DFT results

Task: estimate the r2SCAN+rVV10 result for CsOH·3H2O (space group P2_1/c).
Answer: shear modulus 5.1 GPa, Young's modulus of elasticity 14.1 GPa, Poisson's ratio ν 0.39, mass density 2.78 g cm⁻³, K 20.4 GPa and universal anisotropy 1.2

Q: What does HSE06 give for Pt_{i} in a-O-La-Si (18.2 at.% La and 18.2 at.% Si, balance O) (arithmetic mean over sites) (remark: this method missed its lab check; a learned potential made the glass)?
A: The E_t − E_V, vertical transition +1 → +2 is 0.68 eV, the unrelaxed charge transition level, energy below E_CBM, +1 → +2 in the +1 geometry is 5.15 eV, the E_t − E_V, vertical transition +1 → 0 is 4.39 eV, the unrelaxed charge transition level, energy below E_CBM, +1 → 0 in the +1 geometry is 1.44 eV, the E_t − E_V, vertical transition 0 → +1 is 0.64 eV and the unrelaxed charge transition level, energy below E_CBM, 0 → +1 in the 0 geometry is 5.19 eV.

As measured, SrAuSi3 (I4mm) has a = 4.409, c = 9.947 Å.
Q: What does BEEF-vdW give for SrAuSi3 (space group I4mm)?
A: The unit cell dimension a is 4.463 angstrom and the unit-cell parameter c is 9.956 angstrom.

Q: What does r2SCAN give for Tl2AuF8 (space group C2/m)?
A: The Tl 6s orbital occupancy per atom is 0.6, the VBM-referenced center of mass of the occupied Tl 6s partial DOS is -6.73 eV, the Tl 6p orbital occupancy per atom is 0.5, the VBM-referenced center of mass of the occupied Tl 6p partial DOS is -4.70 eV, the Au 5d orbital occupancy per atom is 9.1 and the VBM-referenced center of mass of the occupied Au 5d partial DOS is -2.64 eV.

Task: estimate the r2SCAN result for HfIr6Al5 (space group Immm).
Answer: Hf-5d N(E_F) per eV per Hf atom 0.21, Ir-5d N(E_F) per eV per Ir atom 0.29 and Al-3p N(E_F) per eV per Al atom 0.095

Task: estimate the r2SCAN+U result for Cs4CeF7 (space group C2/m).
Answer: calculated bandgap 2.21 eV

Task: estimate the r2SCAN+D3(BJ) result for V3Te2Se4 (space group Cm) (-2% uniaxial strain along [010]).
Answer: volume 21.1 A^3/atom

Task: estimate the r2SCAN result for LaZrAgN (space group Cmcm) (-1% biaxial strain in the (100) plane).
Answer: longest center-to-vertex distance in the Zr coordination polyhedron 2.276 angstrom and lattice strain perpendicular to the (100) planes 0.841 %